{"formula": "Rb3Ag(SeO4)2", "sg": "P-3m1", "xc": "hybrid DFT (HSE06)", "calculated minimum direct band gap [eV]": 4.36, "bandgap calculated with spin–orbit coupling (SOC) [eV]": 4.21}
{"formula": "intermetallic HfTaMn", "sg": "Imma", "xc": "DFT (r2SCAN)", "colour parameter L*": 81, "color coordinate a*": -1, "CIE 1976 b* coordinate": 1, "CIELAB chroma C*": 2}
{"formula": "intermetallic TaAu4Zn5", "sg": "P4/mmm", "xc": "DFT (r2SCAN)", "calculated VBM–CBM gap [eV]": 0.0}
{"formula": "Na2Gd2HfSi3O12", "sg": "Ibca", "case": "site: Gd1", "xc": "r²SCAN+U ΔSCF, scaled to measurement", "estimated energy of the first Ce³⁺ 4f–5d absorption band [eV]": 2.99}
{"formula": "cubic perovskite CsCaH3", "xc": "r²SCAN shifted to the HSE06 gap", "direct absorption edge (α = 10 μm⁻¹) [eV]": 4.74, "direct-transition absorption coefficient α(589 nm) [per μm]": 0.00, "ideal PCE at 0.5 μm absorber thickness (direct transitions only) [%]": 0.0}
{"formula": "Au3SF2", "sg": "Immm", "case": "uniaxial strain ∥ [100]: +2.4%", "xc": "vdW-DF2", "volume per atom [Å³/atom]": 19}
{"formula": "Na3BiCl6", "sg": "R-3", "xc": "hybrid DFT (HSE06)", "calculated VBM–CBM gap [eV]": 4.9}
{"formula": "K2MgI2Br2", "sg": "C2/m", "xc": "r²SCAN+rVV10", "avg. Bader vol. (K) [Å³]": 22.2, "avg. Bader vol. (Mg) [Å³]": 6.5, "avg. Bader vol. (I) [Å³]": 51.7, "avg. Bader vol. (Br) [Å³]": 42.3}
{"formula": "intermetallic YMn6Ga6", "sg": "Imm2", "xc": "DFT (r2SCAN)", "yttrium 4d density of states at the Fermi energy per eV per yttrium atom": 0.50, "manganese 3d density of states at the Fermi energy per eV per manganese atom": 0.64, "gallium 4s density of states at the Fermi energy per eV per gallium atom": 0.034, "gallium 4p density of states at the Fermi energy per eV per gallium atom": 0.25}
{"formula": "Pb2P3O10", "sg": "Cm", "xc": "DFT (r2SCAN)", "remark": "has imaginary modes", "lowest phonon frequency ω_min (imaginary shown as negative) [cm⁻¹]": -57}
{"formula": "Ca4GeI4", "sg": "C2/m", "xc": "r²SCAN+rVV10 shifted to the HSE06 gap", "calculated optical absorption onset relative to Eg [eV]": 0.13, "direct absorption edge (α = 10 μm⁻¹) [eV]": 2.17, "direct-transition absorption coefficient α(589 nm) [per μm]": 7.9, "ideal PCE at 0.5 μm absorber thickness (direct transitions only) [%]": 27.0}
{"formula": "Rb2Li2CoO4", "sg": "P-1", "xc": "r²SCAN+U", "m*h,b [m0]": 3.5}
{"formula": "calcium titanium iridium germanide CaTiIr2Ge", "sg": "I-4m2", "xc": "DFT (r2SCAN)", "Fermi-level density of states g(EF) in the presence of SOC [per eV per atom]": 0.56}
{"formula": "HfZrSi2", "sg": "Pmc21", "xc": "hybrid DFT (HSE06)", "calculated VBM–CBM gap [eV]": 0.0}
{"formula": "Sr3FeWMoO9", "sg": "P4mm", "xc": "DFT (r2SCAN)", "density ρ [g cm⁻³]": 6.53, "signed distance to the hull of all other phases (positive above) [meV per atom]": 75, "cohesion energy [eV per atom]": 5.90, "total density of states (TDOS) at EF [per eV per atom]": 0.07}
{"formula": "brannerite-type CdV2O6", "sg": "C2/m", "case": "Li on Cd's site, in the growth that favours it most", "xc": "r²SCAN with HSE06 band edges", "remark": "further charges may be stable", "formation energy ΔEf with the Fermi level at the center of the bandgap [eV]": 0.74}
{"formula": "GaAl3P4", "sg": "P-43m", "case": "holes", "xc": "r²SCAN + spin-orbit coupling", "Seebeck coefficient S at T = 900 K and doping concentration 1e+18 cm⁻³ [uV/K]": 727, "Seebeck coefficient S at T = 900 K and doping concentration 1e+19 cm⁻³ [uV/K]": 529, "Seebeck coefficient S at T = 900 K and doping concentration 1e+20 cm⁻³ [uV/K]": 332, "Seebeck coefficient S at T = 900 K and doping concentration 1e+21 cm⁻³ [uV/K]": 150}
{"formula": "gadolinium palladium silicide Gd2Pd6Si", "sg": "R-3m", "xc": "DFT (r2SCAN)", "absolute value of the nuclear quadrupole coupling constant of palladium [MHz]": 133, "Pd NQR frequency ν_NQR (highest line) [MHz]": 36.7, "electric field gradient Vzz at Si [×10²¹ V/m²]": -3.08, "asymmetry parameter η of the Si EFG tensor": 0.00}
{"formula": "half-Heusler TiPtSn", "sg": "F-43m", "xc": "TM", "volume per atom [Å³/atom]": 20, "expt.": "volume = 19.48 Å³/atom (diffraction)"}
{"formula": "P4/mmm CoPt(100) on C2/c Bi2Se3O10(100)", "xc": "r²SCAN+rVV10 with HSE06 band edges", "remark": "this method failed a lab check: a barrier's change between two metals on one substrate", "Schottky barrier to the valence band [eV]": 2.39}
{"formula": "hafnium zirconium nitride Hf3ZrN4", "sg": "Pmm2", "xc": "PET-OMAD-S (machine-learned potential)", "volume per atom [Å³/atom]": 11}
{"formula": "LaScAs2", "sg": "R-3m", "xc": "DFT (r2SCAN)", "formation energy from the elements [eV per atom]": -1.7}
{"formula": "Mn4CuZnGa2", "sg": "R-3m", "case": "(11-20) surface", "xc": "DFT (r2SCAN)", "specific surface energy [J m⁻²]": 1.4}
{"formula": "K3Dy3PaS8", "sg": "R-3m", "xc": "r²SCAN+rVV10", "formation energy from the elements [eV per atom]": -2.1}
{"formula": "intermetallic BaCaAl2", "sg": "Cmcm", "xc": "DFT (r2SCAN)", "formation energy from the elements [eV per atom]": -0.2}
{"formula": "chromium tantalum carbide CrTaC2", "sg": "R-3m", "case": "Mn substituting for Cr, with 25% manganese", "xc": "optB86b-vdW", "electronic density of states near the Fermi level (within about 0.4 eV) [states/eV per atom]": 0.519, "electron spin polarization in an energy window around EF [%]": 20.71, "net spin magnetic moment per cell [μ_B]": 6.573, "maximum local spin moment [μ_B]": 1.949}
{"formula": "intermetallic ScRhGa2", "sg": "Cmcm", "case": "(010) surface, outermost layer Sc, subsurface 2 Ga", "xc": "DFT (r2SCAN)", "work function [eV]": 3.5}
{"formula": "gallium nitride (110) (F-43m)/AlInP2(112) (P-4m2) [zincblende (110)]", "xc": "r²SCAN+rVV10 with HSE06 band edges", "ΔEv (GaN relative to AlInP2) [eV]": -1.26, "ΔEc (GaN relative to AlInP2) [eV]": -0.44}
{"formula": "rhenium silicide Re4Si7", "sg": "Cm", "xc": "DFT (r2SCAN)", "electron density-of-states effective mass [m0]": 0.88, "Nc at 300 K [cm⁻³]": 2.1e+19, "energy separation between the two lowest conduction bands [eV]": 0.31, "hole eff. mass [m0]": 0.34, "density of states effective mass of holes [m0]": 0.93, "valence-band effective DOS at 300 K [cm⁻³]": 2.2e+19}
{"formula": "barium titanate (100) (Amm2)/aluminum arsenide (100) (F-43m), lattice match 2", "xc": "r²SCAN+rVV10 with HSE06 band edges", "ΔEv (BaTiO3 relative to AlAs) [eV]": -2.42, "ΔEc (BaTiO3 relative to AlAs) [eV]": -0.888}
{"formula": "calcium bismuth oxide Ca2Bi10O17", "sg": "P1", "xc": "DFT (r2SCAN)", "index of refraction (polarization at polar angle 15° from z, azimuth 151° from x)": 2.204, "index of refraction (polarization at polar angle 75° from z, azimuth −19° from x)": 2.353, "index of refraction (polarization at polar angle 87° from z, azimuth −109° from x)": 2.409}
{"formula": "intermetallic In3Al", "sg": "R-3m", "xc": "DFT (r2SCAN)", "plasma frequency [eV]": 9.51, "rms Fermi velocity ⟨v_F²⟩^(1/2) [×10⁵ m/s]": 13.6, "λ × ρ0 [×10⁻¹⁶ Ω m²]": 7.77, "ħω_p,min [eV]": 8.65, "Drude plasma energy (maximum over directions) [eV]": 9.91, "resistivity scaling figure of merit ρλ for the best axis [×10⁻¹⁶ Ω m²]": 7.28}